compound  space group  system  functional  remark  result  experiment
amorphous Al40O60  -  F_{i}  HSE06  this method missed its lab check; a learned potential made the glass  std. dev. over sites, vertical level vs. VBM, 0 → -1 0.58 eV  -
Cu2RbF4  I41/a  -  r²SCAN  -  net magnetization 0.14 μB/atom  -
RbBeSb  P63/mmc  -  r²SCAN  -  ΔEf -0.34 eV/atom  -
Ga4SrBa  P6/mmm  -  r²SCAN  -  interband ε2 at 0.5 eV 21; interband ε2 at 0.75 eV 20; interband ε2 at 1 eV 17; interband ε2 at 1.25 eV 20; interband ε2 at 1.5 eV 22; interband ε2 at 2 eV 8.0  -
(106) AlZn2 surface  P4/mmm  slab: large  the study of adsorption in BEEF-vdW (on RPBE's structures)  -  BEEF-vdW error estimate for E_ads(Cl) 0.31 eV; BEEF-vdW uncertainty in the adsorption energy of OH 0.33 eV; BEEF-vdW error estimate for the adsorption energy of Cl relative to that of OH 0.22 eV  -
CsNiSe2O8  R-3  -  r²SCAN+U shifted to the HSE06 gap  -  n∞ 1.91; high-frequency dielectric constant ε∞ 3.64; n(589 nm) 2.09; double refraction at long wavelengths 0.233; optical anisotropy Δn (589 nm) 0.421; direct absorption onset at α = 1 μm⁻¹ 2.33 eV  -
Ti3La2O9  P21  -  r²SCAN  -  density-of-states mass of conduction electrons 7.1 m_0; Nc at room temperature 4.8e+20 cm^-3; energy separation to the next conduction band 0.27 eV; mh 9.2 m_0; hole DOS mass mdh 9.5 m_0; effective valence band density of states (300 K) 7.3e+20 cm^-3  -
InLa2Te  Cmcm  -  HSE06  -  DOS within ~0.2 eV of EF 0.513 states/eV per atom  -
Pt5CaGe2  Immm  -  r²SCAN  -  bare Drude plasma energy 3.88 eV; smallest principal value of unscreened ħω_p 3.17 eV; lowest plasmon frequency 14.87 eV; plasmonic figure of merit −ε′/ε″ at 633 nm 0.01; total solar absorptance of an opaque surface 42 %; T_vis of a 10 nm film 21 %  -
Y3CoIn  P-1  -  r²SCAN  -  volume scaling exponent of the magnetic moment 1.77; inverse volume compressibility 53.5 GPa  -
CaSr2P2  Ibam  Li_{Sr}  HSE06  -  (-1/+1) thermodynamic transition level above the valence band edge 0.50 eV; (-1/+1) thermodynamic transition level below the conduction band edge 1.46 eV  -
Au3PdLa3  Imm2  -  r²SCAN  -  color coordinate L* 72; CIELAB red-green coordinate a* 6; CIELAB b* (+ yellow, − blue) 3; CIELAB chroma C* 7  -
CoTa3P6O24  P1  -  HSE06  -  magnitude of the largest Co magnetic moment within atomic spheres 3.21 μB  -
SnSrBa2O  Imma  electron carriers  r²SCAN+SOC  The undoped crystal's own electrons and holes change the coefficient by 10 μV/K or more up to 10¹⁹ per cm³ at 300 K, up to 10²⁰ at 600 K and up to 10²⁰ at 900 K, and the second set's often at heavier doping and lower temperature too. Those values, of which some even have their sign reversed, hang on the overlap, and on giving electrons and holes the same relaxation time. r2SCAN can close a real gap. HSE06 gives these bands no gap  peak relaxation-time-normalized power factor at 600 K with S at least 100 μV K⁻¹ in absolute value 8.1 ×10¹⁰ W/(m K² s); peak relaxation-time-normalized power factor at 900 K with S at least 100 μV K⁻¹ in absolute value 40 ×10¹⁰ W/(m K² s)  -
AgSbS2 (silver antimony sulfide)  Fdd2  -  r²SCAN  -  energy above hull (E_hull) 39 meV atom⁻¹; atomization energy per atom 3.06 eV/atom; ρ_calc 5.50 g cm⁻³; ΔHf (incl. SOC) -0.217 eV/atom  AgSbS2 (miargyrite, C2/c): density 5.29 g/cm³ (calculated from X-ray cell); AgSbS2 (phase not stated): formation enthalpy -103 kJ/mol (298 K, EMF)
Ir8FeCr2  C2/m  -  r²SCAN  -  DOS at the Fermi level (SOC included) 0.76 per eV per atom; E_coh (SOC) 5.86 eV/atom  -
RhMo3Nb4  Pmmm  -  r²SCAN  -  interband ε2 at 0.5 eV 100; interband ε2 at 0.75 eV 62; interband ε2 at 1 eV 53; interband ε2 at 1.25 eV 54; interband ε2 at 1.5 eV 59; interband ε2 at 2 eV 32  -
SnAs4Te7  P-3m1  -  r²SCAN+rVV10  -  C11 94.3 GPa; C12 22.5 GPa; C13 23.6 GPa; C33 35.6 GPa; C44 27.8 GPa; C14 14.4 GPa  -
Y4GaN5  R-3m  -  r²SCAN  -  theoretical minimum direct energy gap 1.56 eV  -
NaKSO4  P-3m1  -  r²SCAN  -  density-of-states mass of conduction electrons 0.54 m_0; Nc at room temperature 9.9e+18 cm^-3; energy separation to the next conduction band 2.17 eV; mh 6.4 m_0; hole DOS mass mdh 19 m_0; effective valence band density of states (300 K) 2.2e+21 cm^-3  -
zinc blende aluminum antimonide  -  uniaxial [111] strain of -1%  LDA  -  atomic volume 28.3 Å³/atom  unstrained AlSb (F-43m): volume 28.86 Å³/atom (diffraction)
In2Zn4O7  P63/mmc  electron carriers  r²SCAN+SOC  -  Seebeck coefficient (1e+18 cm⁻³ doping, 600 K) -376 μV K⁻¹; Seebeck coefficient (1e+19 cm⁻³ doping, 600 K) -179 μV K⁻¹  -
HfPb2O4  Aea2  -  r²SCAN  -  ρ_calc 9.80 g cm⁻³; formation energy with respect to competing phases 100 meV atom⁻¹; atomization energy per atom 5.58 eV/atom  -
Dion–Jacobson layered perovskite Ta3Ba2CsO10  -  Ti_{Ta}, Wyckoff position 1d (0.5, 0.5, 0.5)  r²SCAN with HSE06 band edges  further charges may be stable  (-1/0) thermodynamic transition level above the valence band edge 0.97 eV; (-1/0) thermodynamic transition level below the conduction band edge 2.41 eV  -
ZnAgAsO4  I-4  Li_{Zn}  r²SCAN with HSE06 band edges  further charges may be stable  (-1/0) thermodynamic transition level above the valence band edge 1.33 eV; (-1/0) thermodynamic transition level below the conduction band edge 1.47 eV  -
ZnCrPuO6  P-31c  -  r²SCAN shifted to the HSE06 gap  -  theoretical absorption edge offset above Eg 0.05 eV; direct absorption onset at α = 10 μm⁻¹ 1.82 eV; direct optical absorption coefficient α at λ = 589 nm 24 per μm; ideal PCE at 0.5 μm absorber thickness (direct transitions only) 26.2 %  -
ZnCdMg2Se4  I-42m  -  r²SCAN+rVV10  -  incompressibility 55 GPa  -
hexagonal cobalt(0001) with a bcc cesium(111) overlayer  -  -  r²SCAN+rVV10  -  work of interfacial separation 1.18 J m⁻²; minimum atom–atom distance between film and substrate 3.24 Å; ΔΦ (Cs relative to Co) -3.05 eV  -
TmDy2K3Se6  C2/m  -  r²SCAN+rVV10  -  electron effective mass along a 0.45 m_0; electron effective mass along the b axis 0.45 m_0; electron effective mass perpendicular to the ab plane 0.71 m_0  -
AgSnO5P  C2/c  V_{O}, at (0.18, 0.42, 0.9), Wyckoff 8f, μi from equilibrium with the crystal's decomposition phases  r²SCAN with HSE06 band edges  further charges may be stable  formation energy with the Fermi level at midgap 3.32 eV  -
Ta2Si (ditantalum silicide)  I4/mcm  Si 2p3/2 XPS peak  HSE06  -  EB referred to the Fermi level 99.05 eV  -
Cu3La2Si5  Ibam  -  r²SCAN  -  ρλ figure of merit along the worst transport axis 41.3 ×10⁻¹⁶ Ω m²  -